At the an estimate of Ce³⁺'s light (PBEsol ΔSCF and a learned potential's force constants) level, LaOI (lanthanum oxide iodide) in #129 shows an estimated Stokes shift of Ce³⁺ of 0.16 eV and an estimated width of each of Ce³⁺'s two emission bands at 300 K of 165 meV.
According to an estimate of Ce³⁺'s light (r2SCAN+U ΔSCF and a learned potential's force constants), GdH6LiRb2 in #225 has an estimated Stokes shift of Ce³⁺ of 0.21 eV and an estimated width of each of Ce³⁺'s two emission bands at 300 K of 282 meV.
At the an estimate of Ce³⁺'s light (r2SCAN+U ΔSCF and a learned potential's force constants) level, Ca2Si5N8 in Cc shows an estimated Stokes shift of Ce³⁺ of 0.42 eV and an estimated width of each of Ce³⁺'s two emission bands at 300 K of 263 meV.